Simulation summary

compound & space group & system & method & remark & result & experiment \\
\hline
Y4PdS2 & Cmcm & - & r2SCAN & - & partial DOS of Y 4d states at EF per eV and Y atom 0.68; partial DOS of Pd 4d states at EF per eV and Pd atom 0.12; partial DOS of S 3p states at EF per eV and S atom 0.060 & - \\
Zn2HgMgTe4 & P3m1, no. 156 & - & PBEsol & - & lowest zone-center optical phonon frequency (negative if imaginary) 23.20 1/cm & - \\
Nb6MoRu & Pmmm & - & MACE-MPA-0 (machine-learned potential) & - & compression modulus 232 GPa & - \\
PtSiS(100) surface & P2_13, no. 198 & - & r2SCAN+D4 & - & E_surf 1.47 J/m² & - \\
Ca3Cu2O4Br2 & I4/mmm & - & r2SCAN+U+rVV10 & - & shortest Cu–O bond length 1.92 Å; shortest Ca–O bond length 2.45 Å; shortest Cu–Br bond length 2.95 Å & - \\
non-crystalline (SiO2)0.5(TiO2)0.5 & - & - & r2SCAN & a learned potential made the glass & static dielectric constant ε0 9.041 & - \\
C7H9CuMo3N5O10 & P2_1/m, no. 11 & - & r2SCAN+rVV10 & - & magnetization M 0.00 Bohr magnetons per atom & - \\
TiV2C & Cmcm & - & PBEsol & - & lowest zone-center optical phonon frequency (negative if imaginary) 186.3 1/cm; electron-phonon coupling constant λ 0.458; electron mean free path at 300 K 3.616 nm & - \\
Sn2Zr9Hf & P4/mmm, no. 123 & Sn-119 Moessbauer spectrometry & r2SCAN & - & Sn isomer shift relative to CaSnO3 or SnO2 1.49 mm/s; tin quadrupole splitting Δ -0.02 mm/s; Sn-site Vzz 0.30 ×10²¹ V/m²; EFG asymmetry (Sn) 0.00 & - \\
bismuthinite (Bi2S3) & - & - & PBEsol & - & formation energy -0.40 eV/atom & formation enthalpy = -143.1 kJ/mol (bismuthinite) \\
CaCuF4 & I4/mcm & - & r2SCAN & - & Cu 3d orbital occupancy per atom 9.1; centre of gravity of the occupied Cu 3d states with respect to the top of the valence band -1.41 eV; F 2p orbital occupancy per atom 5.7; centre of gravity of the occupied F 2p states with respect to the top of the valence band -3.34 eV & - \\
α-TiY2O5 & - & point defect Y_i & HSE06 & further charges may be stable & (+3/+2) triple donor level above the valence band 3.60 eV; (+3/+2) triple donor level below the conduction band 1.59 eV & - \\
Ti2ScO5 & Cmcm, no. 63 & - & r2SCAN & - & ρ 3.80 g/cm3; decomposition energy (negative if stable) 0 meV per atom; cohesion energy 6.90 eV/atom & - \\
Co2SrP4 & I4/mmm, no. 139 & - & r2SCAN & - & Co quadrupolar coupling magnitude 24.3 MHz; highest Co NQR frequency 5.21 MHz; P-site Vzz 7.06 ×10²¹ V/m²; EFG asymmetry (P) 0.67 & - \\
RuAsTe & P21/c & holes & r2SCAN + spin-orbit coupling & The undoped crystal's own electrons and holes change the coefficient by 10 μV/K or more up to 10¹⁹ per cm³ at 900 K, and the second set's often at heavier doping and lower temperature too. Those values hang on the gap, and on giving electrons and holes the same relaxation time. r2SCAN usually makes a gap too narrow. HSE06 gives these bands a gap of 1.60 eV & S (300 K, doping 1e+18 cm⁻³) 545 μV K⁻¹; S (300 K, doping 1e+19 cm⁻³) 355 μV K⁻¹; S (300 K, doping 1e+20 cm⁻³) 212 μV K⁻¹; S (300 K, doping 1e+21 cm⁻³) 116 μV K⁻¹ & - \\
chalcopyrite ZnSnAs2 & I-42d & at 600 K & r2SCAN+rVV10 & - & frequency ω at which the normalized cumulative κL reaches 50% 40 1/cm; frequency ω at which the normalized cumulative κL reaches 90% 99 1/cm & - \\
CaZrS3 & Pnma & - & r2SCAN & - & energy separation between the two highest valence bands 0.00 eV & - \\
Ni3IrLu2 & R-3m, no. 166 & - & PBEsol & - & lowest zone-center optical phonon frequency (negative if imaginary) 90.06 1/cm & - \\
RbAsS3 & P21 & - & r2SCAN+rVV10 & - & calculated direct band gap 2.13 eV & - \\
TaMo4 & I4/m & +3.6% biaxial strain in the (001) plane & LDA & - & N(E) within ~0.2 eV of EF 0.551 states/eV per atom; strain-induced change in total energy 64.03 meV per atom; direction-averaged in-plane stress σip (positive for tension) 17.13 GPa & - \\
Al4Gd4O11 & Pm, no. 6 & - & r2SCAN+rVV10 & - & maximum local magnetic moment 6.88 Bohr magnetons; Js 0.00 T; energy by which FM order is favored over the best competing order -3 meV per magnetic atom & - \\
Tl2Cs2Sb & C2/c, no. 15 & - & r2SCAN+rVV10 & - & calculated band gap with SOC 0.00 eV & - \\
zinc blende AlAs & - & under an applied pressure of 6 GPa & GFN1-xTB (tight binding) & - & cell volume per atom 20.2 Å³ per atom & AlAs (F-43m) at ambient pressure: volume = 22.67 Å³/atom (diffraction) \\
chalcopyrite MgSiN2 & I-42d & at 300 K & r2SCAN & - & lattice contribution to the thermal conductivity parallel to a 66 W m-1 K-1; lattice thermal conductivity along the b axis 66 W m-1 K-1; lattice thermal conductivity along [001] 58 W m-1 K-1 & MgSiN2 (Pna21): thermal conductivity = 23 W/(m K) (ceramic, 300 K) \\
Ga4Ru2NiLa & R-3m, no. 166 & - & r2SCAN & - & calculated bandgap 0.00 eV & - \\
Mg(0001) (P6_3/mmc) on a Cu(111) (Fm-3m) substrate, fit 2 & - & - & r2SCAN+rVV10 & - & work of separation 2.34 J/m²; shortest interatomic distance across the interface 2.46 Å; work function of Mg minus that of Cu -1.09 eV & - \\
Ni3La7 & P6_3mc, no. 186 & - & r2SCAN & - & superconducting Tc for a Coulomb pseudopotential of 0.10 6.6 K; superconducting Tc for a Coulomb pseudopotential of 0.16 4.7 K & - \\
SnZnTi4C2 & P-6m2, no. 187 & - & r2SCAN & - & width of the hyperbolic frequency range 0.02 eV; mean ε2 over 800–2500 nm (interband only, no Drude term) 37 & - \\
B1 LaP & - & temperature: 900, bands: hse06, carriers: electrons, doping: 19 & AMSET without the carriers' screening of phonons (r2SCAN's bands fitted to HSE06's, with spin-orbit coupling) & - & μe (AMSET, 900 K) 77 cm2/V·s; μe (AMSET, 900 K, second-best axis) 77 cm2/V·s; Fröhlich scattering fraction for electrons in the impurity-free crystal at 900 K 94 %; electron POP scattering rate at 900 K (undoped crystal) 107.0 per ps; AMSET carrier mobility at an n-type doping level of 10¹⁹ cm⁻³ and T = 900 K 76 cm2/V·s; n-type electrical conductivity from AMSET at a carrier density of 10¹⁹ cm⁻³ and T = 900 K 503 S/cm & - \\
WSb3P6O24 & R3, no. 146 & - & r2SCAN+U & - & effective density of states for holes at T = 300 K 6.1e+20 cm⁻³; separation of the two highest valence bands in the VBM spin channel 0.70 eV; energy offset to the valence-band maximum of the other spin channel 0.77 eV & - \\
Re3Se2Te4 & P-6m2, no. 187 & in the unit cell of W3Se2Te4 & r2SCAN+SOC & - & N(E) within ~0.2 eV of EF 0.914 states/eV per atom & - \\
interface of ZnSe with Cd0.0625Mg0.9375S, strained to GaAs (001) & - & - & HSE06 + spin-orbit coupling & - & CBO (Cd0.0625Mg0.9375S − ZnSe) 0.443 eV; VBO (ZnSe − Cd0.0625Mg0.9375S) 1.526 eV; calculated band gap of ZnSe 2.318 eV; calculated band gap of Cd0.0625Mg0.9375S 4.288 eV & - \\